DFT results

K2Hg2Bi in Immm / r2SCAN+rVV10 / 450 nm reflectance: 48 % / 550 nm reflectance: 55 % / 633 nm reflectance: 50 % / 650 nm reflectance: 48 %
Lu3Zn2Ga in P4/mmm, in the Y3Zn2Ga lattice / GGA-PBEsol / bulk resistivity at room temperature: 35.1 μΩ cm
CsNbO(SO4)2 in Pnma / r²SCAN / volume: 16.0 A^3/atom; vs experiment: volume 15.39 Å³/atom (diffraction)
RhSF in P3m1 / r2SCAN and r2SCAN+rVV10 (remark: signs depend on the cell's orientation) / r22^el: -1.91 pm/V / r51^el: -2.36 pm/V / r13^el: -0.86 pm/V / r33^el: 4.76 pm/V